Reported measurements

composition	cell volume V (experimental)
Cs2Ta6TiO18 (P-3m1, Z = 1, X-ray powder diffraction)	402.2 Å³, or 14.89 Å³ per atom
Pb2Sb2O7 (cubic E8_1, Fd-3m, 88 atoms per cell)	1125 Å³, or 12.78 Å³ per atom
CsHoSiS4 (P212121, Z = 4, diffraction)	744.3 Å³, or 26.58 Å³ per atom
MnV2O4 (spinel, Fd-3m, Z = 8)	618.3 Å³, or 11.04 Å³ per atom
Cd3P2 (D5_9, P42/nmc, 40 atoms per cell)	938 Å³, or 23.45 Å³ per atom
FeSe (tetragonal, P4/nmm, Z = 2, polycrystal, X-ray powder diffraction)	78.69 Å³, or 19.67 Å³ per atom
LiFeO2 (I41/amd, 16 atoms per cell, X-ray powder diffraction)	143.3 Å³, or 8.96 Å³ per atom
Cu6As4S9 (P1, Z = 2, diffraction)	729.6 Å³, or 19.20 Å³ per atom
DyAl3Cl12 (P3112, 48 atoms per cell, diffraction)	1491 Å³, or 31.06 Å³ per atom
La5Ge3 (Mn5Si3 type, P63/mcm, 16 atoms per cell, x-ray diffraction)	472.2 Å³, or 29.51 Å³ per atom
NaSbO3 (cubic, Fd-3m, Z = 16)	1061 Å³, or 13.27 Å³ per atom
SiO2 (P41212, 12 atoms per cell, diffraction)	171.3 Å³, or 14.27 Å³ per atom
CeB6 (CaB6 type, Pm-3m, Z = 1)	70.91 Å³, or 10.13 Å³ per atom
RbLuO2 (α-NaFeO2 type, R-3m, hexagonal axes, 12 atoms per cell)	191.2 Å³, or 15.93 Å³ per atom
LaNiO3 (R-3c, hexagonal axes, Z = 6, X-ray powder diffraction)	340.5 Å³, or 11.35 Å³ per atom
PbBi6Te10 (R-3m, hexagonal axes, Z = 3, powder X-ray diffraction)	1720 Å³, or 33.73 Å³ per atom